Computed values

MACE-MPA-0 (machine-learned potential) predicts that Cu12InGaSn2 (P-6m2) has an elastic Debye temperature of 290.4 K.

r²SCAN gives Co3Ga2Al2 (R-3m) a mean Bader charge (Co) of -1.37 e, a mean Bader charge (Ga) of 0.14 e and a mean Bader charge (Al) of 1.92 e.

r²SCAN+rVV10 with HSE06 band edges gives Li2O(111)/RbPrSe2(0001) (remark: 4f levels left out) a valence offset (film less substrate) of -2.61 eV and a conduction offset (film less substrate) of 1.54 eV.

r²SCAN predicts that Zr2BN (Cmcm) has a nearest neighbours (B–B) of 1.82 Å and a nearest neighbours (Zr–N) of 2.21 Å.

rSCAN predicts that Ga3AlO6 (Cmc21) has a calculated band gap of 2.84 eV. Experiment gives Al0.5Ga1.5O3 (alloy, monoclinic beta, C2/m) a band gap of 5.15 eV (film, XPS energy loss onset).

HSE06 predicts that NbW3Mo (010) (Fmm2) (9.0 Å thick layer) has a calculated band gap of 0.00 eV.

r²SCAN gives Hf6Pd7Ga16 (Fm-3m) a colour CIELAB (L*) of 80, a colour CIELAB (a*) of -2, a colour CIELAB (b*) of 1 and a colour CIELAB (C*) of 2.

r²SCAN+U shifted to the HSE06 gap predicts that Y3VO6 (R-3) has a refractive index at long wavelengths of 1.92, an electronic permittivity of 3.70, a refractive index at 589 nm of 1.96, a birefringence at long wavelengths of 0.022, a birefringence at 589 nm of 0.023 and a Abbe number of 39.

r²SCAN gives CeRhAsN (P4/nmm) a field gradient Vzz (N) of 0.74 ×10²¹ V/m², a field gradient's asymmetry (N) of 0.00, a quadrupole coupling size (N) of 0.367 MHz and a highest NQR line (N) of 0.275 MHz.

HSE06 gives Cr2TaHfC4 (P2/m) (remark: not the ground state) a calculated band gap of 0.00 eV.

r²SCAN+U predicts that AlCrTiO6 (P42nm) (remark: has imaginary modes; may be too low, without LO-TO splitting) has a highest phonon frequency of 821 cm-1.

DD-RSH-CAM predicts that substitutional vanadium on the Y site in tetragonal YOF (P4/nmm) has a transition level above valence band (+2/+1) of 0.83 eV, a transition level below conduction band (+2/+1) of 7.58 eV, a transition level above valence band (+1/0) of 2.85 eV, a transition level below conduction band (+1/0) of 5.56 eV and a transition level above valence band (0/-1) of 4.68 eV.